Simulation summary

[r2SCAN + spin-orbit coupling] Ti2FeIrSb2 in R3m: magnetocrystalline anisotropy energy per unit volume = 0.54 MJ/m³, magnetic anisotropy energy (MAE) = 0.38 meV per magnetic atom, μ₀M_spin = 0.10 T
[DFT-LDA] Ni5Al in P-62m, (10-10) surface, 11.2 Å film: density of states N(E) averaged over approximately EF ± 0.2 eV = 1.591 states/eV per atom, spin polarisation near the Fermi level = -45.05 %, maximum site-projected spin moment = 0.285 μB
[SevenNet-l3i5+D3(BJ) (machine-learned potential)] Cs2LuInI6 in P4/mmm, P4/mmm order with 67% unlike pairs: V/N = 48.2 Å^3/atom
[HSE06 hybrid DFT] VMn3Ag3S8 in R-3m: calculated energy band gap = 0.00 eV
[r2SCAN meta-GGA] SnAl4In3Ba2 in P-4m2: ΔEf = -0.37 eV/atom
[r2SCAN meta-GGA] Ga4MgLa5 in P4/mmm: ΔEf = -0.52 eV/atom
[r2SCAN+U+rVV10] NiK2Br6 in Fm-3m: electric field gradient Vzz at K = 0.00 ×10²¹ V/m², electric field gradient Vzz at Ni = 0.00 ×10²¹ V/m², electric field gradient Vzz at Br = 40.5 ×10²¹ V/m², asymmetry parameter of the electric field gradient at Br = 0.00, Br quadrupolar coupling constant CQ (absolute value) = 302 MHz, highest-frequency Br NQR line = 151 MHz
[r2SCAN meta-GGA] Li4SrN2 in I41/amd: N 2p orbital occupancy per atom = 4.9, occupied N 2p band center relative to the valence band maximum = -0.79 eV
[DFT (PBEsol)] Ni2Si3 in P63/mmc, lattice fixed to that of Pt2Si3: lowest zone-centre optic mode frequency (negative when imaginary) = 50.11 cm⁻¹
[r2SCAN meta-GGA] Cu2Ni4Sr3P6 in Immm: elastic stiffness C44 = 55.3 GPa, elastic stiffness C55 = 37.9 GPa, elastic stiffness C66 = 57.0 GPa
[r2SCAN meta-GGA] MnPS3 (manganese thiophosphate) in P-31m: Néel temperature TN = 122 K, mean-field ordering temperature = 214 K, asymptotic Curie temperature = -252 K, spin-wave bandwidth = 22 meV, maximum magnon velocity v_max = 12 km s⁻¹, smallest spin wave velocity = 2.1 km s⁻¹; vs experimental value: MnPS3 (C2/m): Néel temperature 78 K (roughly, from the magnetic susceptibility, on a single crystal), Curie-Weiss temperature -217 K, highest magnon energy 11.55 meV (at 1.8 K, by inelastic neutron scattering, on a single crystal)
[r2SCAN+rVV10] CuAu5Se3 in C2/m: calculated energy band gap = 0.00 eV